DFT results

formula  space group  system  method  result  experiment
BeSe8  P1  close pair  HSE12s  computed largest energy gap near the Fermi level 0.467 eV; computed HOMO-LUMO energy gap ΔE_HL 0.134 eV  -
scheelite-type ScVO4  I41/a  neutral V vacancy, 24-atom cell  HSE06  computed largest energy gap near the Fermi level 2.240 eV; computed HOMO-LUMO energy gap ΔE_HL 0.000 eV; net spin magnetization integrated over the cell 5 Bohr magnetons; maximum site-projected spin moment 1.058 Bohr magnetons  undoped ScVO4 (I41/amd): optical gap 3.49 eV (77 K, lowest band of the luminescence excitation spectrum)
MgC2 (magnesium acetylide)  No. 136  Be_{C} center, 1 of 32 replaced  HSE06  computed largest energy gap near the Fermi level 2.543 eV; computed HOMO-LUMO energy gap ΔE_HL 2.543 eV  -
HfSiC2  No. 186  Sb_{Si} center (site 2 of 2), 1 of 12 replaced  HSE06  computed largest energy gap near the Fermi level 0.944 eV; computed HOMO-LUMO energy gap ΔE_HL 0.213 eV; net spin magnetization integrated over the cell 1 Bohr magnetons; maximum site-projected spin moment 0.109 Bohr magnetons  -